triclinic ZnTiO3 (zinc metatitanate) (P-1); r²SCAN; elastic stiffness constant C24: 1.8 GPa; elastic stiffness constant C25: -12.4 GPa; elastic stiffness constant C26: 15.8 GPa; elastic stiffness constant C34: 4.4 GPa; elastic stiffness constant C35: -9.3 GPa; elastic stiffness constant C36: 6.5 GPa
hexagonal Sc3Ni11Si4 (P6_3/mmc); r²SCAN; formation energy: -0.59 eV atom⁻¹
non-crystalline Te-Si-In (29 at.% Si and 17 at.% In, balance Te); r2SCAN+rVV10 (remark: a learned potential made the glass); density (d): 4.813 g cm⁻³; modulus of elasticity: 24.257 GPa; mean coordination number (MCN): 2.917; average bond length d_avg: 2.639 Å; energy of formation ΔEf: -0.086 eV atom⁻¹
rock-salt NiO(100)/cubic Si(100); r2SCAN+rVV10; shortest nearest-neighbour distance across the interface: 1.73 Å; dipole-induced potential shift at the interface: -1.11 eV
ScVO4 (P2/c), holes; r2SCAN + spin-orbit coupling; Seebeck coefficient S at T = 600 K and doping concentration 1e+18 cm⁻³: 719 μV K⁻¹; Seebeck coefficient S at T = 600 K and doping concentration 1e+19 cm⁻³: 521 μV K⁻¹; Seebeck coefficient S at T = 600 K and doping concentration 1e+20 cm⁻³: 326 μV K⁻¹; Seebeck coefficient S at T = 600 K and doping concentration 1e+21 cm⁻³: 150 μV K⁻¹
AlGeSe (R-3m); r2SCAN+rVV10; Al-site Vzz: -2.92 ×10²¹ V/m²; EFG asymmetry parameter η at the Al site: 0.00; Al quadrupolar coupling constant CQ (absolute value): 10.3 MHz; max. NQR freq. (Al): 3.10 MHz; Ge-site Vzz: -3.48 ×10²¹ V/m²; EFG asymmetry parameter η at the Ge site: 0.00
orthorhombic ScRuSn (Cmcm); r²SCAN; average interband ε₂ between 800 and 2500 nm: 22
trigonal Fr2KBr3 (P-3m1); r2SCAN+rVV10 shifted to the HSE06 gap; refractive index at 589 nm (E ⊥ c): 1.67; refractive index nc at 589 nm: 1.68
KCu3Se2 (C2/m), electrons; HSE06 + spin-orbit coupling; Seebeck coefficient S at T = 900 K and doping concentration 1e+18 cm⁻³: -449 μV K⁻¹; Seebeck coefficient S at T = 900 K and doping concentration 1e+19 cm⁻³: -264 μV K⁻¹; Seebeck coefficient S at T = 900 K and doping concentration 1e+20 cm⁻³: -110 μV K⁻¹
non-crystalline La-Al-Zr-Hf-O (cation ratio La:Al:Zr:Hf = 74:15:6:5); r2SCAN+rVV10 (remark: a learned potential made the glass); harmonic vibrational heat capacity per unit mass at 500 K: 0.402 kJ/(kg K); harmonic vibrational heat capacity per unit mass at 600 K: 0.412 kJ/(kg K)
LaPdSb (F-43m); r²SCAN; lowest Γ-point phonon frequency excluding acoustic modes (imaginary reported as negative): 102.3 1/cm
(110) tetragonal Hf2VZn surface (P4/mmm), slab thickness = 20.8 Å; HSE; DOS near EF (about ±0.2 eV): 0.466 states/eV per atom; spin polarization near the Fermi level: -19.78 %; largest on-site spin moment: 2.376 Bohr magnetons
Zr3Au5 (P4/mmm); r²SCAN; ε2 at 3 eV excluding the intraband (Drude) term: 12; ε2 at 5 eV excluding the intraband (Drude) term: 12
Ta2AlC MAX phase (P6_3/mmc); PBE0; effective isotropic shear modulus μ: 113 GPa; E (polycrystalline average): 286 GPa; isotropic Poisson's ratio: 0.268; elastic stiffness c11: 319 GPa; elastic stiffness c12: 162 GPa; elastic stiffness c13: 132 GPa [experiment: shear modulus 121 GPa (polycrystal, experiment), Young's modulus 292 GPa (211 MAX phase), Poisson's ratio 0.2 (211 MAX phase)]
keatite silicon(IV) oxide, p-type conduction; r2SCAN + spin-orbit coupling (remark: The holes are so heavy that they may hop rather than move in bands, which the calculation assumes); (S²σ/τ)_max at T = 300 K: 9.5 ×10¹⁰ W/(m K² s); (S²σ/τ)_max at T = 600 K: 9.5 ×10¹⁰ W/(m K² s); (S²σ/τ)_max at T = 900 K: 10 ×10¹⁰ W/(m K² s)
hexagonal YRhSn (P-62m), 119Sn Mössbauer parameters; r²SCAN; Sn IS vs. CaSnO3 or SnO2: 1.70 mm/s; Sn quadrupole splitting: 0.70 mm/s; Sn-site Vzz: -8.11 ×10²¹ V/m²; EFG asymmetry parameter η at the Sn site: 0.51